First-principles data

Sr₆Te₅Se [C2/m, No. 12]
functional: r²SCAN and r²SCAN+rVV10
static dielectric constant: 10

C28H20F4N6 [P21/m]
functional: optPBE-vdW
remark: doubtful: the cell isn't fully relaxed; without LO-TO splitting
highest zone-center phonon frequency: 3425 cm-1

NiSb₂(110)/VFeSb(110) interface
functional: r²SCAN+rVV10
shortest distance across: 2.49 Å
interface dipole: 0.61 eV

Zr2Cu on GaAs(110)
functional: r2SCAN
interface energy: -0.58 J/m²

NiAlAtO₆ [P4₂nm, No. 102]
functional: r²SCAN+U shifted to the HSE06 gap
refractive index at long wavelengths: 2.52
electronic permittivity: 6.34
refractive index at 589 nm: 3.15
birefringence at long wavelengths: 0.051
birefringence at 589 nm: 0.228
onset of direct absorption at 1 per μm: 1.35 eV

Cu4OF6 [P42/nmc]
functional: r²SCAN+U
nearest neighbours (Cu–F): 1.87 Å
nearest neighbours (Cu–O): 1.91 Å

La₂Ni₃AuSn₄ [P4̄m2, No. 115]
functional: r2SCAN
wavelength (dip in reflectance): 410 nm
reflectance (dip in reflectance): 38 %

Ba₄Pb₃BiO₁₂ [P2/m, No. 10]
functional: r2SCAN
formation energy: -1.9 eV/atom

Cs₃Cl₂Br [P6̄m2, No. 187], -0.8% uniaxial strain along [0001]
functional: LDA
energy relative to the unstrained cell: 0.199 meV/atom
uniaxial stress, positive in tension: -0.199 GPa

La₄GeAsTe₂ [R3̄m, No. 166]
functional: r²SCAN, from the optical spectrum
plasma energy of the free electrons: 2.60 eV

ZnAlAsS [R3m, No. 160]
functional: r2SCAN
shear modulus: 40.2 GPa
Young's modulus: 102 GPa
Poisson ratio: 0.27
density: 3.89 g/cm³
hydrostatic bulk modulus: 74.4 GPa
universal anisotropy index: 0.66

Ag₃GeF₇ [Cm, No. 8]
functional: a thermal average over PBEsol's bands (fitted to HSE06's, with spin-orbit coupling)
holes' conductivity mass on HSE06's bands: 5.185 mₑ

C₁₂H₃₂Au₂Cl₈N₂O₆ [P1̄, No. 2]
functional: r²SCAN+rVV10
nearest neighbours (H–O): 0.97 Å
nearest neighbours (N–H): 1.03 Å
nearest neighbours (H–C): 1.09 Å
nearest neighbours (C–O): 1.41 Å
nearest neighbours (Au–Cl): 2.29 Å

MnCo2Ni8 [C2/m]
functional: r²SCAN + spin-orbit coupling
orbital moments (spins along b, Co): 0.074 μB

Fe₃Al₂Si₃O₁₂ [Cc, No. 9]
functional: r²SCAN+U
elastic constant (C11): 307 GPa
elastic constant (C12): 114 GPa
elastic constant (C13): 117 GPa
elastic constant (C22): 311 GPa
elastic constant (C23): 114 GPa
elastic constant (C33): 307 GPa

Sc₅Y₃N₈ [P4mm, No. 99]
functional: r2SCAN
remark: without LO-TO splitting
highest zone-center phonon frequency: 631 cm-1

BaPd₂Ga₃ [Cmcm, No. 63]
functional: r2SCAN
electrons per atom (filled shells, Ga 4p): 2.3
band centre from the Fermi level (filled shells, Ga 4p): -3.05 eV

Mn₂TiO₆(101̄0) slab [P3̄1m, No. 162], terminated by a half-occupied layer of MnO₂, with a half-occupied layer of MnO₂ and TiO₂ beneath, from the bulk band edges
functional: HSE06
surface ionization energy: 8.2 eV

CaCuOS [P6₃mc, No. 186]
functional: PBEsol
elastic constant C33: 89.22 GPa
elastic constant C44: 26.79 GPa
Poisson's ratio (Hill average): 0.349
longitudinal speed of sound in a polycrystal: 5.413 km/s
transverse speed of sound in a polycrystal: 2.608 km/s
elastic Debye temperature: 345.6 K

a-Si₀.₄N₀.₄O₀.₂, Zr_Si, mean over sites, Fermi level at the valence band's top, against ω-Zr and Si
functional: r2SCAN
remark: the same calculation in HSE06 failed its lab check in oxides; a learned potential made the glass
formation energy (charge +1): 0.15 eV
formation energy (charge 0): 0.13 eV
formation energy (charge -1): 3.10 eV

NbNi [P4/nmm]
functional: AM05
formation energy: -0.2 eV/atom
lab value: NbNi (phase not stated): formation enthalpy -45.2 kJ/mol, or -0.234 eV/atom

Cu₈Zn₃Si [P1, No. 1]
functional: r2SCAN
states at the Fermi level: 0.26 per eV per atom

P63/mmc Ti(0001) on P63/mmc SrIn2P2(0001)
functional: r²SCAN+rVV10
remark: this method failed a lab check: work of separation
work of separation: 2.76 J/m²

CoZrF₆ [R3̄, No. 148]
functional: r2SCAN
volume: 16 Å³/atom
lab value: volume 15.07 Å³/atom (diffraction)

CoMnFeO4 [P4122]
functional: r²SCAN+U
electron density of states mass: 1.4 m_e
effective density of conduction states at 300 K: 4.2e+19 per cm³
distance to the next conduction band of its spin: 0.00 eV
distance to the conduction bottom of the other spin: 0.27 eV
hole mass: 1.7 m_e
hole density of states mass: 1.2 m_e

CsAg₂MoBr₈ [P1̄, No. 2]
functional: r²SCAN+U+rVV10
electron density of states mass: 2.7 m_e
effective density of conduction states at 300 K: 1.1e+20 per cm³
distance to the next conduction band of its spin: 2.81 eV
distance to the conduction bottom of the other spin: 0.01 eV
hole mass: 2.8 m_e
hole density of states mass: 3.5 m_e

Sc₂HfO₅ [Cmcm, No. 63], temperature: 300, grain: 20
functional: Boltzmann equation in PET-MAD, on a structure that the potential relaxed and DFT didn't
mean lattice thermal conductivity in grains of 20 nm at 300 K by the Boltzmann equation in a learned potential: 4.06 W/(m K)

CaMnB₄ [Pbam, No. 55]
functional: r2SCAN
electrons per atom (filled shells, Mn 3d): 5.6
band centre from the Fermi level (filled shells, Mn 3d): -3.10 eV
electrons per atom (filled shells, B 2p): 2.7
band centre from the Fermi level (filled shells, B 2p): -4.27 eV

TaVC [P3m1, No. 156]
functional: r2SCAN
electrons per atom (filled shells, Ta 5d): 3.9
band centre from the Fermi level (filled shells, Ta 5d): -3.04 eV
electrons per atom (filled shells, V 3d): 3.8
band centre from the Fermi level (filled shells, V 3d): -2.30 eV
electrons per atom (filled shells, C 2p): 3.3
band centre from the Fermi level (filled shells, C 2p): -4.64 eV

Hg₂ZnSe₂Te [I4̄m2, No. 119]
functional: vdW-DF-cx
volume: 28 Å³/atom

Ca₂Hf₃O₈ [C2/m, No. 12], holes
functional: r²SCAN + spin-orbit coupling
highest power factor over relaxation time (300 K): 24 ×10¹⁰ W/(m K² s)
highest power factor over relaxation time (600 K): 30 ×10¹⁰ W/(m K² s)
highest power factor over relaxation time (900 K): 30 ×10¹⁰ W/(m K² s)

TaGe₂–AlP(001) interface
functional: r2SCAN
interface energy: 1.38 J/m²